Computed values

Formula  Space group  Case  Method  Remark  Result  measured
Cs2Ni3PuF12  C2/m  -  r2SCAN+U  -  per-atom electron population of the occupied Pu(5f) states 4.6; VBM-referenced center of mass of the occupied Pu 5f partial DOS -2.41 eV; per-atom electron population of the occupied F(2p) states 5.6; VBM-referenced center of mass of the occupied F 2p partial DOS -3.65 eV  -
Sr3Mg2Al7  R-3m  -  DFT-r2SCAN  -  principal EFG component V_zz at the Mg site -0.90 ×10²¹ V/m²; η_Q(Mg) 0.00; magnitude of e²qQ/h at the Mg site 4.31 MHz; highest Mg NQR frequency 1.29 MHz  -
SrCuInS3  P21/m  In on Cu's site, in the growth that favours it most  r2SCAN with HSE06 band edges  -  formation energy at the VBM for charge state +2 0.16 eV; formation energy at the VBM for charge state 0 2.42 eV; formation energy at the VBM for charge state -1 4.23 eV; formation energy at the VBM for charge state -2 5.78 eV; formation energy at the VBM for charge state -3 8.06 eV  -
K3SbSe4  R3c  300 K  r2SCAN+rVV10  -  frequency at which the normalised accumulated lattice thermal conductivity for 100 nm crystallites reaches 50% 35 cm⁻¹; frequency at which the normalised accumulated lattice thermal conductivity for 100 nm crystallites reaches 90% 114 cm⁻¹  -
TiWC2  R-3m  -  DFT-r2SCAN  -  principal EFG component V_zz at the C site -0.15 ×10²¹ V/m²; η_Q(C) 0.00  -
Y3C4  P4/mnc  600 K  DFT-r2SCAN  -  median heat-carrier MFP 16 nm; median group velocity of heat-carrying phonons 3.4 km s⁻¹; median relaxation time τ of the heat carriers 4.6 ps  -
MgAl2TeS6  C2/c  -  DFT-r2SCAN  -  cell volume per atom 21.6 A^3/atom  -
Cs2AcNp3O12  C2/m  -  r2SCAN+U  -  convex hull distance ΔE_hull 0.0 meV/atom; mass per unit volume 7.17 g/cm³  -
Np  Pnma  -  DFT-r2SCAN  -  elastic constant C44 122 GPa; elastic constant C55 118 GPa; elastic constant C66 133 GPa  -
RbHf3N4  R-3m  -  DFT-r2SCAN  -  mass per unit volume 10.26 g/cm³; formation energy with respect to competing phases 30 meV/atom; E_coh per atom 6.49 eV/atom; Fermi-level density of states 0.15 per eV per atom  -
PdAuAg6  P-6m2  -  DFT-r2SCAN  -  electronic DOS in a window of about ±0.4 eV centered on the Fermi energy 0.270 states/eV per atom  -
α-GaN  -  La dopant on a Ga site (La_Ga)  DFT-HSE06  -  (1+/0) defect level above the top of the valence band 0.13 eV; (1+/0) defect level below the bottom of the conduction band 3.07 eV  -
Eu3S4  I-43d  -  PBE0  -  enthalpy of formation -1.93 eV/atom  -
CuInTe2  I-42d  -  DFT-PBEsol  doubtful: the gap is so narrow that the bands may be crossed or inverted  computed band gap 0.05 eV  band gap 0.95 eV
BiGaTi2S6  P21/m  -  DFT-r2SCAN  -  per-atom electron population of the occupied Bi(6s) states 1.9; band center ε_6s − E_F of occupied Bi states -11.49 eV; per-atom electron population of the occupied Bi(6p) states 2.2; per-atom electron population of the occupied Ga(4s) states 1.0; band center ε_4s − E_F of occupied Ga states -8.88 eV; per-atom electron population of the occupied Ga(4p) states 1.7  -
Au2InPdSb2  R3m  -  DFT (LDA)  doubtful: it includes the strain energy of another functional's geometry  enthalpy of formation -0.07 eV/atom  -
CuMgO2  Cmme  -  DFT-r2SCAN  -  mean Cu on-site force constant 211 N/m; mean Mg on-site force constant 158 N/m; mean O on-site force constant 171 N/m  -
TiVZn6  P4/mmm  -  DFT-r2SCAN  -  elastic constant C11 140 GPa; elastic constant C12 80.4 GPa; elastic constant C13 93.5 GPa; elastic constant C33 151 GPa; elastic constant C44 87.6 GPa; elastic constant C66 88.7 GPa  -
alpha-NaCoPO4  -  -  r2SCAN+U  -  computed band gap 3.67 eV  -
cubic perovskite CsCaBr3  -  holes  r2SCAN + SOC  -  S at carrier concentration 1e+18 cm⁻³ and T = 600 K 757 uV/K; S at carrier concentration 1e+19 cm⁻³ and T = 600 K 559 uV/K; S at carrier concentration 1e+20 cm⁻³ and T = 600 K 362 uV/K; S at carrier concentration 1e+21 cm⁻³ and T = 600 K 176 uV/K  -
AgSbF6  Ia-3  S dopant on a F site (S_F)  DFT-HSE06  -  (1+/0) defect level above the top of the valence band 0.70 eV; (1+/0) defect level below the bottom of the conduction band 3.03 eV; (0/1-) defect level above the top of the valence band 2.18 eV; (0/1-) defect level below the bottom of the conduction band 1.55 eV  -
La2SiO5(010)/RbSmS2(10-14) heterojunction  -  -  r2SCAN+rVV10 with HSE06 band edges  4f levels left out  barrier height for holes going from La2SiO5 to RbSmS2 -2.09 eV; barrier height for electrons going from RbSmS2 to La2SiO5 1.06 eV  -
La2PbBi  Cmcm  (010) surface  DFT-r2SCAN  on the La side of (010), next to La and Pb, at a higher saddle than the lowest, with the bond at 2.11 Å  r²SCAN transition state energy for dissociative chemisorption of N2 0.76 eV  -
K2AuAs  Cmcm  -  r2SCAN+rVV10  -  per-atom electron population of the occupied As(4p) states 4.4; VBM-referenced center of mass of the occupied As 4p partial DOS -1.60 eV  -